DFT results

| crystal | space group | case | theory | result | observed |
|---|---|---|---|---|---|
| orthorhombic CdGaON | Pmc2_1, No. 26 | - | r2SCAN | free path beyond which half of the heat is carried at 300 K by the Boltzmann equation in r2SCAN 121.6 nm; share of the heat-carrying phonons' scattering that is by four-phonon collisions at 300 K by the Boltzmann equation in r2SCAN 8.3 % | - |
| monoclinic Sr3Ag8Zn3 | C2/m, No. 12 | - | r2SCAN | electrons per atom (filled shells, Ag 4d) 9.9; band centre from the Fermi level (filled shells, Ag 4d) -4.99 eV; electrons per atom (filled shells, Zn 3d) 10; band centre from the Fermi level (filled shells, Zn 3d) -7.48 eV | - |
| monoclinic V2P5O16 | P2/c, No. 13 | - | r²SCAN+U | states at the Fermi level per eV per atom of its element (V 3d) 1.32; states at the Fermi level per eV per atom of its element (P 3p) 0.009; states at the Fermi level per eV per atom of its element (O 2p) 0.051 | - |
| cubic Na4BrCl3 | Pm-3m, No. 221 | - | r2SCAN | electrons per atom (filled shells, Br 4p) 5.7; band centre from the valence band top (filled shells, Br 4p) -0.69 eV; electrons per atom (filled shells, Cl 3p) 5.8; band centre from the valence band top (filled shells, Cl 3p) -0.88 eV | - |
| Cr2B | I4/mcm | +2% biaxial strain in the (001) plane | MS-PBEl | volume 9.4 Å³/atom | unstrained Cr2B (I4/mcm): volume = 9.67 Å³/atom (diffraction) |
| tetragonal Ca2Pt3AgZn4 | P-4m2, No. 115 | - | r2SCAN | calculated band gap 0.00 eV | - |
| ZrTiS6 | Pm | - | r²SCAN+rVV10 | rms displacement at 298 K (Zr, a) 0.086 Å; rms displacement at 298 K (Zr, b) 0.064 Å; rms displacement at 298 K (Zr, c) 0.085 Å; rms displacement at 298 K (Ti, a) 0.095 Å; rms displacement at 298 K (Ti, b) 0.070 Å; rms displacement at 298 K (Ti, c) 0.086 Å | - |
| monoclinic K3BiPu2O9 | Cm, No. 8 | - | r2SCAN | formation energy -2.31 eV/atom | - |
| tetragonal Sr2Ca2As2O | I4/mmm, No. 139 | - | HSE06 | electronic permittivity 6.58; refractive index 2.57; birefringence 0.082; reflectance below the gap 0.193; electronic polarisability 26.4 Å³ per formula unit | - |
| orthorhombic Zr2Pt | Pnma, No. 62 | - | r2SCAN | resistivity times mean free path along worst axis 41.6 ×10⁻¹⁶ Ω m² | - |
| monoclinic SnSe5 | C2/m, No. 12 | - | r²SCAN+rVV10 | hole density of states mass 1.4 m_e; effective density of valence states at 300 K 4.2e+19 per cm³; distance to the next valence band 0.16 eV | - |
| orthorhombic CsLaCuTe3 | Cmcm, No. 63 | - | r2SCAN | width of the clear window above the lowest plasmon 0.00 eV; width of the hyperbolic range of photon energy 0.29 eV; chroma C* 15; lightness L* 51; redness a* -1; yellowness b* -15 | - |